Computed values

La₂Te in R3̄m, no. 166; r²SCAN+rVV10; mean atomic volume: 38.0 Å³ per atom
BiRuTe in P2₁/c, no. 14; r²SCAN; electron effective mass along [010]: 0.33 m₀; electron effective mass me* at 4° to [101̄]: 0.43 m₀; electron effective mass me* at 3° to [101]: 1.6 m₀
BaCaGa₄O₈ in Imm2, no. 44; a hybrid's calculation of manganese's light (HSE06 ΔSCF on r²SCAN+U's structure, scaled to measurement); Mn²⁺ emission energy: 1.77 eV
MnAu₂ in C2/m, no. 12, on the lattice of MnPd2; optPBE-vdW; magnetic moment: 0.00 μB per atom [observed: unstrained MnAu2 (I4/mmm): saturation moment per atom = 1.16 μB (in a saturating field, field-induced ferromagnetic state, above 20 kOe)]
melt-quenched amorphous Hf₀.₄₆Al₀.₄₄La₀.₀₅Si₀.₀₅O₁.₇₅₅; r²SCAN+rVV10 (remark: a learned potential made the glass); mean Born effective charge of aluminum: 2.93 e; mean Born effective charge of hafnium: 4.74 e; mean Born effective charge of lanthanum: 4.21 e; mean Born effective charge of oxygen: -2.19 e; mean Born effective charge of silicon: 3.46 e
WPt₂Cu in P4/mmm, no. 123; SOGGA; density of electronic states g(E) within roughly 0.2 eV on either side of the Fermi level: 0.445 states/eV per atom; ⟨vF⟩: 5.813 10⁵ m/s
TlSiP in R3m, no. 160; r²SCAN; ρ: 5.921 g/cm^3; average nearest-neighbor distance ⟨dNN⟩: 2.441 Å; length of lattice vector a: 4.087 Å; unit-cell edge length c: 30.65 Å; average nearest-neighbor distance at the 4-coordinate Tl site: 2.583 Å
Cu₃Al(100)/AgTaF₆(102) junction; r²SCAN+rVV10 (remark: this method failed a lab check: work of separation); W_sep: 0.96 J/m2
PbBiVO₅ in C2/m, no. 12; r²SCAN; vanadium electric field gradient (Vzz): -2.48 ×10²¹ V/m²; EFG asymmetry (V): 0.32; V quadrupolar coupling constant CQ (absolute value): 3.11 MHz; maximum vanadium nuclear quadrupole resonance (NQR) frequency: 0.660 MHz
AgCl2F2 in P4/mbm; r²SCAN+rVV10; mean atoms-in-molecules (AIM) basin volume for Ag: 17.1 Å³; mean atoms-in-molecules (AIM) basin volume for Cl: 23.2 Å³; mean atoms-in-molecules (AIM) basin volume for F: 13.5 Å³
YPdZn in C2/m, no. 12; r²SCAN; Im ε_inter at ħω = 0.5 eV: 77; Im ε_inter at ħω = 0.75 eV: 51; Im ε_inter at ħω = 1 eV: 36; Im ε_inter at ħω = 1.25 eV: 31; Im ε_inter at ħω = 1.5 eV: 24; Im ε_inter at ħω = 2 eV: 11
chalcopyrite ZnSiSb₂, point defect Hᵢ, in the growth that favours it most; r²SCAN+rVV10 with HSE06 band edges; formation energy in the +1 charge state with the Fermi level at the valence band maximum: 1.50 eV; formation energy in the -1 charge state with the Fermi level at the valence band maximum: 2.00 eV
Mg2MnRhAs2 in Ibam; r²SCAN; average net Bader charge per Mg atom: 1.62 e; average net Bader charge per Mn atom: 0.58 e; average net Bader charge per Rh atom: -0.85 e; average net Bader charge per As atom: -1.48 e
MgHg2ZnTe4 in P3m1; HSE06; calculated Eg: 0.92 eV
Sn₄HgSeTe₄ in R3m, no. 160; PBEsol; formation energy per atom: -0.26 eV per atom
Ba₆Os₂ON₆ in R3̄, no. 148, (011̄2) surface plane, terminated by half a layer of O, with 2 Ba beneath; r²SCAN; O surface-atom displacement along the outward normal, referenced to the slab center: -0.16 Å
Ce4NpO10 in I4/mmm; r²SCAN; density of states effective mass for electrons: 21 m₀; conduction band effective density of states Nc at 300 K: 2.4e+21 cm⁻³; CB1–CB2 separation within the CBM spin channel: 0.00 eV; energy distance to the bottom of the conduction band of opposite spin: 0.02 eV; hole effective mass mp*: 6.4 m₀; density-of-states mass md* for holes: 3.4 m₀
Na3Sr2F7 in I4/mmm; r²SCAN; E above hull: 349 meV per atom; cohesive energy of the solid: 4.33 eV per atom; ρ: 2.66 g/cm^3
CoPTe in Pca21; r²SCAN; calculated Eg: 0.52 eV
hexagonal antiperovskite Ba₃SbN, point defect C_N; r²SCAN+rVV10 with HSE06 band edges; unpaired-spin count for q = +2: 1; unpaired-spin count for q = +1: 0.00; unpaired-spin count for q = 0: 1; unpaired-spin count for q = -1: 0.00
Sr(OH)₂ in Pnma, no. 62; HSE06+D3; calculated Eg: 6.07 eV
Mn3Sn2 in Pnma; PBEsol; density of electronic states g(E) within roughly 0.4 eV on either side of the Fermi level: 0.933 states/eV per atom; degree of spin polarisation around EF: -8.02 %; maximum local spin moment: 2.398 μ_B [observed: ordered moment = 3 μB (powder, for Mn, neutron diffraction at low temperature)]
CsGaO₂ in Cmce, no. 64; r²SCAN; me*: 0.38 m₀
ordered MgSe₀.₅S₀.₅ in R3̄m, no. 166; r²SCAN; dimensionless Fröhlich coupling strength for electrons: 1.27; conduction-band polaron binding energy: 57 meV; polaronic electron mass: 0.42 m₀; dimensionless Fröhlich hole–phonon coupling constant: 2.08; polaron binding energy Ep (holes): 95 meV; polaron-renormalized hole effective mass: 1.3 m₀